compound	space group	case	measured	method	remark	result
CuBSe2	Pna21	Pm on Cu's site	-	r²SCAN with HSE06 band edges	-	unpaired electrons outside 4f shells (charge +2) 0.00; unpaired electrons outside 4f shells (charge +1) 1; unpaired electrons outside 4f shells (charge 0) 0.00; unpaired electrons outside 4f shells (charge -1) 1; unpaired electrons outside 4f shells (charge -2) 0.00; unpaired electrons outside 4f shells (charge -3) 1
Li2MgZnH6	R3	-	-	vdW-DF2	-	mean electron effective mass 0.41 m_e
Co3Si4	Pnma	-	-	DFT-r2SCAN	-	resistivity times mean free path along worst axis 80.8 ×10⁻¹⁶ Ω m²
Ba2AlWO6	#139	-	-	r²SCAN+U	-	energy above hull 73 meV/atom; density 7.67 g/cm³
Co47BeSi23B	#6	-	-	DFT-r2SCAN	-	volume 10 Å³/atom
Rh9PdPt2	#123	-	-	DFT-r2SCAN	-	volume 14 Å³/atom
Ba2RhPdGa6	R-3m	-	-	DFT-r2SCAN	-	field gradient Vzz (Ba) -9.16 ×10²¹ V/m²; field gradient's asymmetry (Ba) 0.00; quadrupole coupling size (Ba) 52.3 MHz; highest NQR line (Ba) 26.1 MHz; field gradient Vzz (Rh) 0.36 ×10²¹ V/m²; field gradient's asymmetry (Rh) 0.00
2H-BaNiO3	-	-	volume 13.20 Å³/atom (diffraction)	r²SCAN+U	-	volume 13 Å³/atom
Y2CoAgC	#123	-	-	DFT-r2SCAN	-	field gradient Vzz (Y) -15.1 ×10²¹ V/m²; field gradient's asymmetry (Y) 0.18; field gradient Vzz (Co) -7.80 ×10²¹ V/m²; field gradient's asymmetry (Co) 0.00; quadrupole coupling size (Co) 79.3 MHz; highest NQR line (Co) 17.0 MHz
Y2BC2	#139	-	-	DFT-PBEsol	-	formation energy -0.5 eV/atom
NbFeIrNi	#10	-	-	DFT-HSE06	-	volume 14 Å³/atom
InSbTe2	#166	-	-	DFT-HSE06	-	theoretical band gap 0.0 eV
Hf3N4	C2/m	electrons	-	HSE06 with spin–orbit coupling	-	Seebeck coefficient at 300 K (doping 1e+18 per cm³) -501 μV/K; Seebeck coefficient at 300 K (doping 1e+19 per cm³) -305 μV/K; Seebeck coefficient at 300 K (doping 1e+20 per cm³) -126 μV/K; Seebeck coefficient at 300 K (doping 1e+21 per cm³) -26 μV/K
As2SO2	P1	P1 order with 67% unlike pairs	-	PBEsol+D3(BJ)	doubtful: it includes the strain energy of another functional's geometry	energy relative to the C2 order -12.63 meV/atom
InSnBi	#62	-	-	r²SCAN+rVV10	-	mean energy of a set of vacancies 0.33 eV
Hf2TiSnTe5S3	#6	-	-	r²SCAN+D3(BJ)	-	volume 28 Å³/atom
thortveitite-type In2Ge2O7	C2/m	-	-	DFT-r2SCAN	-	mean electron effective mass 0.27 m_e
MgAgCl3	#148	under biaxial strain of +1.5% in the (0001) plane	-	DFT-HSE06	-	theoretical band gap 4.5 eV
(110) Ta3NbC surface	#12	film thickness 12.5 Å	-	DFT-HSE06	doubtful: it includes the strain energy of another functional's geometry	surface energy 3.3 J/m2
(10-17) MgMnTi2O6 surface	#146	-	-	r²SCAN+U	-	surface energy 1.1 J/m2
CdPb2SnS4	#12	-	-	LC-ωPBE	doubtful: the step to a band edge, which was taken from another method's bands, may not hold here	theoretical smallest direct gap 4.619 eV
CaMg2Bi2	#164	hole carriers	-	HSE06 with spin–orbit coupling	-	Seebeck coefficient at 300 K (doping 1e+18 per cm³) 313 μV/K; Seebeck coefficient at 300 K (doping 1e+19 per cm³) 155 μV/K; Seebeck coefficient at 300 K (doping 1e+20 per cm³) 62 μV/K
GaAlAsSb	#156	-	-	DFT-r2SCAN	-	mean electron effective mass 0.16 m_e
ThRh2Ga	P63/mmc	-	-	DFT-r2SCAN	-	mean interband ε2 from 800 to 2500 nm 36